{"formula": "GdNi3Al9 (R32, hexagonal axes, 78 atoms per cell, single crystal, single-crystal X-ray diffraction)", "source": "measured", "conventional cell volume [Å³]": 1268}